When Sc2CuSi2 in C2/m is calculated with r2SCAN, the net magnetization is 0.08 μ_B/atom.

We ran PBEsol on tetragonal Ho2NiAu2Sb2 (holmium nickel gold antimonide) in P-4m2, #115 and found that its calculated density is 11.34 g/cm3 and its total density of states (TDOS) at E_F is 0.45 per eV per atom.

We ran r2SCAN+rVV10 on monoclinic FeMn2OF5 in Cm, #8 and found that its maximum on-site magnetic moment is 3.94 μ_B, its saturation magnetisation μ_0M_s is 0.56 T and its energy of the lowest non-ferromagnetic order relative to the ferromagnetic state is -253 meV per magnetic atom.

We ran r2SCAN+rVV10 on Ba2HgAs2 in Ibam and found that its volume is 32.6 Å3/atom.

When orthorhombic Ta3RhB4 (tantalum rhodium boride) in Pmmm, #47 is calculated with PBE, the E_form is -0.70 eV per atom.

We ran PBEsol with the coupling to phonons on cubic intermetallic CaAcTl2 in Fm-3m, #225 and found that its electronic specific heat coefficient γ is 14.09 mJ/(mol K²).

We ran Boltzmann equation in PET-OMat (on a structure that the potential relaxed and DFT didn't) on cubic intermetallic PaNiIn in F-43m, #216 (temperature: 300) and found that its mean free path above which phonons carry half of the heat at 300 K (Boltzmann transport, machine-learned potential) is 26.9 nm.

We ran MACE-MPA-0 (machine-learned potential) on tetragonal intermetallic AlCo2Ag in P4/mmm, #123 and found that its arithmetic mean of the Voigt and Reuss shear moduli is 55.16 GPa, its Young's modulus (Voigt–Reuss–Hill average) is 145.8 GPa, its elastic stiffness constant C11 is 178.4 GPa, its elastic stiffness constant C12 is 109.1 GPa, its elastic stiffness constant C13 is 124.7 GPa and its elastic stiffness constant C33 is 152.1 GPa.

When TaMo2 in I4/mmm is calculated with MACE-MPA-0 (machine-learned potential), the volume is 16.4 Å3/atom.

We ran r2SCAN on tetragonal intermetallic Rh2VSn in I4/mmm, #139 and found that its G-modulus is 82.7 GPa and its Young's modulus is 217 GPa.

When chalcopyrite CuAlS2 in I-42d (temperature: 300) is calculated with r2SCAN, the κ_L along the highest-κ direction at 300 K (r2SCAN, BTE) is 7.11 W/m·K, the mean κ_lat at 300 K with no phonon–isotope scattering (r2SCAN phonon BTE) is 7.06 W/m·K, the four-phonon (4ph) share of scattering among the phonons responsible for heat transport at 300 K from the Peierls–Boltzmann equation in r2SCAN is 15 % and the r2SCAN BTE mean free path Λ_50 at 50% thermal conductivity accumulation at 300 K is 316.4 nm.

We ran r2SCAN on tetragonal ZrHfBSi in P4/mmm, #123 (at the lattice parameters of HfZrCSi) and found that its bulk resistivity at room temperature is 9.9 μΩ cm.

When Li2TiN2 in C2/c is calculated with HSE06, the net magnetization is 0.00 μ_B/atom.

When zinc-blende ZnS in F-43m (at 4.5 GPa) is calculated with WC, the electron effective mass m* is 0.18 m_0. In experiments on ZnS (cubic, F-43m) at ambient pressure, the electron mass is 0.34 m_e.

When rock-salt LaP in Fm-3m (at 8 GPa) is calculated with PBEsol, the unit-cell parameter a is 5.806 Å, the calculated density is 5.764 g/cm3, the average nearest-neighbour interatomic distance is 2.903 Å, the shortest P nearest-neighbour distance is 2.903 Å, the largest P–ligand distance in the first coordination shell is 2.903 Å and the (V − V_0)/V_0 is -8.312 %. In experiments on LaP (Fm-3m) at ambient pressure, the density is 5.157 g/cm³ (X-ray). In experiments on LaP (rock-salt, Fm-3m) at ambient pressure, a = 6.01 Å.

We ran PBEsol on body-centered cubic vanadium (under uniaxial strain of +1.5% in the [001] direction) and found that its DOS within ~0.2 eV of E_F is 1.716 states/eV per atom, its mean Fermi speed is 4.064 10⁵ m/s, its polarization-averaged intraband plasma energy is 8.366 eV, its in-plane Drude plasma frequency is 8.404 eV, its Drude plasma frequency for light polarized along c is 8.289 eV and its ⟨ρλ⟩ (orientational average) is 3.396 10⁻¹⁶ Ω m². As measured, unstrained V (Im-3m) has a plasma energy of 5.2 eV, a plasma energy of 5.16 eV (Drude fit by eye to infrared optical constants) and a plasma energy of 4.9 eV (295 K, Drude fit).

We ran r2SCAN on B2 cobalt aluminide in Pm-3m, #221 and found that its bulk resistivity at room temperature is 3.5 μΩ cm. Experiment gives CoAl (Pm-3m) a resistivity of 16.6 μΩ cm.

When hexagonal intermetallic SrIr3Al2 in P6/mmm, #191 is calculated with r2SCAN, the volume is 17.6 Å3/atom.

We ran phonons alone in r2SCAN, at 300 K on hexagonal Li2Be3Si (lithium beryllium silicide) in P63/mmc, #194 and found that its electron mean free path λ at 300 K (r2SCAN) is 34.2 nm.

We ran PBE+D3(BJ) on an atomically thin sheet of monoclinic WMo2S6 (tungsten molybdenum sulfide) in Cm, #8 (1-layer) and found that its cleavage energy is 0.54 J/m2.

When SrZn2Ge2 in I4/mmm is calculated with PBEsol (remark: without LO-TO splitting), the highest-frequency Γ mode without LO–TO splitting is 230 cm⁻¹.

We ran revPBE on rhombohedral Ca2N (dicalcium nitride) in R-3m, #166 (under biaxial strain of -1.5% in the (0001) plane) and found that its frequency of the lowest Γ-point optical mode (negative values denote imaginary frequencies) is 169.8 cm⁻¹.

When rhombohedral BaTa2O11As2 in R-3m, #166 is calculated with r2SCAN, the calculated density is 5.51 g/cm3 and the atomization energy per atom is 5.87 eV per atom.

When stannite-type GaZn2CuSe4 is calculated with r2SCAN+rVV10, the calculated density is 5.48 g/cm3, the decomposition energy (negative if stable) is 4 meV atom⁻¹ and the atomization energy per atom is 3.36 eV per atom.